LiCaAlF6 (P-31c); r2SCAN shifted to the HSE06 gap; refractive index extrapolated to infinite wavelength: 1.39; clamped-ion dielectric permittivity ε(∞): 1.94; index of refraction at 589 nm: 1.40; long-wavelength birefringence: 0.001; Δn at 589 nm: 0.001; Abbe number: 130 [lab value: refractive index = 1.39 (trigonal, single crystal, average index)]
Ba2Nb5O9 (P4/mmm), biaxially strained by +1.5% in the (100) plane; r2SCAN meta-GGA; V/N: 13.7 Å³/atom [lab value: unstrained Ba2Nb5O9 (P4/mmm): volume = 13.29 Å³/atom (diffraction)]